Calculated properties

Ruddlesden-Popper Sr2SnO4 (I4/mmm), (110) surface, ending in half a plane of O over Sr2SnO2 by r²SCAN → Δz of surface O (positive away from the slab center) -0.36 Å
C3S8 (P-1), at 3 GPa by HSE06+D3(BJ) → mean atomic volume 17.3 Å3/atom [observed: C3S8 (P-1) at ambient pressure: volume 20.98 Å³/atom (diffraction)]
intermetallic ZrPdGa2 (Cmcm) by r²SCAN → mean ε2 over 800–2500 nm (interband only, no Drude term) 24
intermetallic DyGa6 (P4/nbm) by r²SCAN → minimum Ga–Ga interatomic distance 2.42 Å, shortest Dy–Ga distance 3.05 Å